Calculated properties

With r2SCAN+rVV10, we obtain for rhombohedral InGeTe<sub>3</sub> (space group R-3, #148) (temperature: 300) a highest principal lattice thermal conductivity (LTC) at 300 K from an r2SCAN phonon BTE calculation of 2.28 W/mK, a four-phonon scattering rate of heat-carrying phonons normalized to their total rate at 300 K (Boltzmann equation, r2SCAN functional) of 6.1 %, a Λ<sub>50</sub> at 300 K (phonon BTE, r2SCAN) of 36.2 nm, a BTE-calculated LTC along the a axis at 300 K using r2SCAN of 2.28 W/mK, a b-axis κ<sub>l</sub> at T = 300 K obtained by solving the BTE with the r²SCAN functional of 2.28 W/mK and a c-axis lattice thermal conductivity at 300 K from the Boltzmann transport equation with r2SCAN of 0.71 W/mK. Experimentally, it has a thermal conductivity of 1.083 W/(m K) (polycrystal, 300 K, less the electrons' part, total conductivity less the Wiedemann-Franz electronic part) and a thermal conductivity of 0.75 W/(m K) (polycrystal, 95% dense, 295 K, laser flash). Calculations on monoclinic Lu<sub>2</sub>O<sub>4</sub> (space group C2/m, #12) with DFT (r2SCAN) yield a highest principal lattice thermal conductivity (LTC) at 300 K from an r2SCAN phonon BTE calculation of 22.57 W/mK. With DFT (r2SCAN), we obtain for orthorhombic LuAlO<sub>3</sub> (LuAP) (space group Pnma, #62) a highest principal lattice thermal conductivity (LTC) at 300 K from an r2SCAN phonon BTE calculation of 11.55 W/mK and a ratio of lattice thermal conductivity to coefficient of linear thermal expansion at 300 K (r2SCAN) of 1.57 MW/m. Calculations on spinel cadmium cobaltite with DFT (r2SCAN) yield a highest principal lattice thermal conductivity (LTC) at 300 K from an r2SCAN phonon BTE calculation of 20.42 W/mK. Calculations on orthorhombic K<sub>2</sub>As<sub>2</sub>P (space group Fmmm, #69) with r2SCAN+rVV10 yield a highest principal lattice thermal conductivity (LTC) at 300 K from an r2SCAN phonon BTE calculation of 0.95 W/mK. With r2SCAN+rVV10, we obtain for TlHg3Cd3GeAs3Se12 (space group R3) (temperature: 300) a highest principal lattice thermal conductivity (LTC) at 300 K from an r2SCAN phonon BTE calculation of 0.22 W/mK, an isotopically pure average lattice thermal conductivity at 300 K (r2SCAN, BTE) of 0.19 W/mK, a four-phonon scattering rate of heat-carrying phonons normalized to their total rate at 300 K (Boltzmann equation, r2SCAN functional) of 23.8 %, a Λ<sub>50</sub> at 300 K (phonon BTE, r2SCAN) of 0.9 nm, a BTE-calculated LTC along the a axis at 300 K using r2SCAN of 0.18 W/mK and a b-axis κ<sub>l</sub> at T = 300 K obtained by solving the BTE with the r²SCAN functional of 0.18 W/mK. Calculations on tetragonal AlSbO<sub>4</sub> (aluminum antimonate) (space group I4<sub>1</sub>md, #109) (temperature: 300) with DFT (r2SCAN) yield a highest principal lattice thermal conductivity (LTC) at 300 K from an r2SCAN phonon BTE calculation of 31.24 W/mK, an isotopically pure average lattice thermal conductivity at 300 K (r2SCAN, BTE) of 28.78 W/mK, a four-phonon scattering rate of heat-carrying phonons normalized to their total rate at 300 K (Boltzmann equation, r2SCAN functional) of 1.8 %, a Λ<sub>50</sub> at 300 K (phonon BTE, r2SCAN) of 81.5 nm, a BTE-calculated LTC along the a axis at 300 K using r2SCAN of 27.24 W/mK and a b-axis κ<sub>l</sub> at T = 300 K obtained by solving the BTE with the r²SCAN functional of 27.24 W/mK. Calculations on monoclinic In<sub>2</sub>CaF<sub>8</sub> (space group C2/m, #12) with DFT (r2SCAN) yield a highest principal lattice thermal conductivity (LTC) at 300 K from an r2SCAN phonon BTE calculation of 2.76 W/mK.